First-principles data

[r²SCAN+U] MnSn2SbO8 (No. 65): maximum spin moment within an atomic sphere = 3.37 μB
[r²SCAN] MgZrPd2Sb2 (I-42d), at 300 K: κ_ph ∥ a = 8.1 W/(m·K), κ_L along b = 8.1 W/(m·K), lattice part of the thermal conductivity along c = 8.0 W/(m·K)
[r²SCAN] Ir5Sn7 (No. 107), at 600 K (remark: metallic, and in good metals electrons carry most of the heat; by r2SCAN, their part is 12 W/(m K) at 300 K; the lattice part leaves out scattering by electrons, so may be too high): a-axis κ_ph within one 100 nm crystallite = 1.2 W/(m·K), intragrain lattice thermal conductivity along b for a grain size of 100 nm = 1.2 W/(m·K), c-axis lattice thermal conductivity of a single 100 nm grain = 1.0 W/(m·K)
[r²SCAN] Mn2Pt3Ga (No. 12): magnitude of the Mn spin magnetic moment with spin-orbit coupling = 3.99 μB, magnitude of the Pt spin magnetic moment with spin-orbit coupling = 0.13 μB, total spin moment M_spin with spin–orbit coupling (SOC) = 4.32 μB per formula unit
[r²SCAN] CaRuB (No. 187): Ca 3d PDOS at E_F (states/eV/Ca atom) = 0.16, Ru 4d PDOS at E_F (states/eV/Ru atom) = 0.41, B 2p PDOS at E_F (states/eV/B atom) = 0.20
[GFN1-xTB (tight binding)] Ga6AsP5 (C222): volume = 23 Å³/atom
[HSE] W2MoTe2Se2S2 (No. 156): calculated lowest direct bandgap = 0.43 eV, calculated E_g^SOC = 0.11 eV, calculated smallest direct gap including spin–orbit coupling (SOC) = 0.25 eV
[GGA-PBEsol] K2Mg2SbP (No. 11), 2 + 2 superlattice: E_form = -0.6 eV atom⁻¹
[revPBE+D3] SiP2O7 (Pa-3): E_form = -2.1 eV atom⁻¹
[r²SCAN+SOC] Y2HfO5 (Cmcm), electrons: thermopower S with 1e+18 carriers/cm³ at 900 K = -556 uV/K, thermopower S with 1e+19 carriers/cm³ at 900 K = -360 uV/K, thermopower S with 1e+20 carriers/cm³ at 900 K = -174 uV/K
[HSE] Sr3SnAs4 (Pnma), Se on As's site, site 4c at 0.18 0.25 0.79 (remark: further charges may be stable): (+1/0) thermodynamic transition level above the valence band edge = 1.14 eV, (+1/0) thermodynamic transition level below the conduction band edge = 0.01 eV
[r²SCAN+rVV10] LaCuTeSe (No. 14): electron m* at 19° relative to the a–b plane normal = 0.22 m_0, electron effective mass along the b axis = 0.46 m_0, m_e* (19° from [100]) = 1.8 m_0
[r²SCAN] Sr6Rh2Au (No. 162): absorption cross section per unit volume of a small sphere in water from 400 to 700 nm = 38 μm²/μm³, absorption cross section per unit volume of a small sphere in water from 700 to 1350 nm = 8.2 μm²/μm³
[r²SCAN] SrLaCo2Si2 (No. 99): wavelength of the dip in reflectivity = 430 nm, R_min at the reflectivity dip = 34 %
[HSE] SrHfO3 (R-3): calculated minimum vertical band gap = 6.249 eV; vs experiment: SrHfO3 (Pnma): band gap 6.1 eV (film, spectroscopic ellipsometry)
[r²SCAN] MgHfRhPd (No. 216): R at λ = 450 nm = 38 %, R at λ = 550 nm = 36 %, R at λ = 633 nm = 47 %, R at λ = 650 nm = 51 %
[GGA-PBEsol] La3Zn2Si (No. 65): mean density of states in a window of roughly ±0.2 eV centred on E_F = 0.753 states/eV per atom, Hill shear modulus = 22.85 GPa, VRH-averaged elastic modulus E = 60.46 GPa, Drude ħω_p (rms average over x, y and z) = 3.003 eV, (ρλ)_avg over directions = 20.37 10⁻¹⁶ Ω m², polycrystalline Poisson's ratio ν (Hill average) = 0.323
[r²SCAN] RbNbTeO6 (No. 74): C44 = 101 GPa, C55 = 101 GPa, C66 = 78.0 GPa
[r²SCAN shifted to the HSE06 gap+SOC] KNaBi2Cl8 (No. 10): long-wavelength refractive index = 1.95, ion-clamped dielectric constant = 3.82, n at 589 nm = 2.05, Δn(λ → ∞) = 0.133, optical birefringence at 589 nm = 0.175, Abbe number V_d = 11
[r²SCAN] Ca4InGa2 (R-3m): unscreened plasma frequency = 2.93 eV, r.m.s. Fermi speed = 4.94 ×10⁵ m/s, figure of merit ρ_0λ = 29.0 ×10⁻¹⁶ Ω m², smallest intraband plasma frequency = 2.60 eV, max. plasma freq. = 3.08 eV, ρλ product along the best axis = 26.4 ×10⁻¹⁶ Ω m²
[HSE06+SOC] cubic perovskite potassium magnesium trifluoride, free holes: maximum S²σ/τ at 300 K = 34 ×10¹⁰ W/(m K² s), maximum S²σ/τ at 600 K = 53 ×10¹⁰ W/(m K² s), maximum S²σ/τ at 900 K = 63 ×10¹⁰ W/(m K² s)
[PET-OMat-S (machine-learned potential)] LaGa6Al (No. 123): bulk modulus B_0 = 60 GPa
[HSE06+SOC] Hg0.25Zn0.5625Cd0.1875Se0.4375Te0.5625/Zn0.8125Mg0.1875Te on GaSb(001): conduction band offset ΔE_c (positive if lower in the first layer) = 1.034 eV, valence band offset ΔE_v (positive if lower in the second layer) = -0.007 eV, calculated bandgap of the first layer = 1.051 eV, calculated bandgap of the second layer = 2.077 eV
[r²SCAN+SOC] CaSc2Se4 (P2/m), holes (remark: The undoped crystal's own electrons and holes change the coefficient by 10 μV/K or more up to 10¹⁸ per cm³ at 900 K, and the second set's often at heavier doping and lower temperature too. Those values hang on the gap, and on giving electrons and holes the same relaxation time. r2SCAN usually makes a gap too narrow. HSE06 gives these bands a gap of 1.42 eV): maximum S²σ/τ at 300 K = 4.2 ×10¹⁰ W/(m K² s), maximum S²σ/τ at 600 K = 13 ×10¹⁰ W/(m K² s), maximum S²σ/τ at 900 K = 25 ×10¹⁰ W/(m K² s)